Simulation summary

Task: estimate the DFT (r2SCAN) result for IrMoO6 (P21/c).
Answer: total magnetic moment per atom 0.00 μB/atom

Q: What does DFT (r2SCAN) give for GeN (Cmc2_1)?
A: The total magnetic moment per atom is 0.00 μB/atom.

Task: estimate the DFT (r2SCAN) result for UCu2P2O10 (C2/m) ((010) in-plane biaxial strain of +3%, no out-of-plane cell relaxation).
Answer: total magnetic moment per atom 0.00 μB/atom

Q: What does r2SCAN+rVV10 give for SmBiMoO5 (P-1) (remark: 4f moments left out)?
A: The total magnetic moment per atom is 0.01 μB/atom.

Q: What does r2SCAN+U+rVV10 give for In4Ti3Br12 (Cm)?
A: The total magnetic moment per atom is 0.00 μB/atom.

Q: What does r2SCAN+rVV10 give for Mg2Ag5Cd (C2/m)?
A: The total magnetic moment per atom is 0.00 μB/atom.

Task: estimate the mBEEF result for FePt3 (I4/mmm).
Answer: total magnetic moment per atom 1.02 μB/atom
Experimentally, Fe0.25Pt0.75 (alloy, Fm-3m) has a saturation moment per atom of 0.94 μB (4.2 K, magnetization).

Q: What does DFT (r2SCAN) give for YAl15N16 (P-42m)?
A: The total magnetic moment per atom is 0.00 μB/atom.

Task: estimate the DFT-LDA result for C2CuN2S2 (P2_1/c).
Answer: total magnetic moment per atom 0.00 μB/atom

Task: estimate the SOGGA result for FePt3Cd2 (P4/mmm) (using the FePt3Zn2 cell parameters).
Answer: total magnetic moment per atom 0.56 μB/atom

Task: estimate the r2SCAN+U result for MnGa2F6 (Pnma).
Answer: total magnetic moment per atom 0.00 μB/atom

Q: What does DFT (r2SCAN) give for FrNp2F8 (C2/m)?
A: The total magnetic moment per atom is 0.64 μB/atom.

Task: estimate the r2SCAN+U+rVV10 result for Mg3Co9Si16O39(CN)F9 (P1) (remark: the magnetic order is undecided).
Answer: total magnetic moment per atom 0.35 μB/atom

Q: What does DFT (r2SCAN) give for MgTi2S4 (C2/m)?
A: The total magnetic moment per atom is 0.29 μB/atom.

Task: estimate the HISS result for CaFeOS (P2_1) (biaxially strained by +2.4% in the (100) plane).
Answer: total magnetic moment per atom 0.00 μB/atom

Task: estimate the DFT (r2SCAN) result for NbRh3Al2 (P4/mmm).
Answer: total magnetic moment per atom 0.00 μB/atom

Q: What does r2SCAN+rVV10 give for AgMgBr4 (P-1)?
A: The total magnetic moment per atom is 0.00 μB/atom.

Task: estimate the r2SCAN+U result for Mn2SnO4 (Imma).
Answer: total magnetic moment per atom 0.00 μB/atom
As measured, Mn2SnO4 (spinel, Fd-3m) has a saturation moment per atom of 0.05 μB (0 K).

Q: What does DFT (r2SCAN) give for K2CuTaS4 (Fddd)?
A: The total magnetic moment per atom is 0.00 μB/atom.

Task: estimate the DFT (r2SCAN) result for MgVCo2 (P4/mmm).
Answer: total magnetic moment per atom 0.33 μB/atom

Q: What does r2SCANh give for Ga24TiSi7C8N24 (Cm)?
A: The total magnetic moment per atom is 0.00 μB/atom.

Q: What does BEEF-vdW give for W2MoCo (R-3m)?
A: The total magnetic moment per atom is 0.24 μB/atom.

Task: estimate the DFT (r2SCAN) result for AuAlWO6 (P222).
Answer: total magnetic moment per atom 0.00 μB/atom

Q: What does HSE12s give for the (100) α-Sr2VO4 surface (thickness t = 3.8 Å)?
A: The total magnetic moment per atom is 0.14 μB/atom.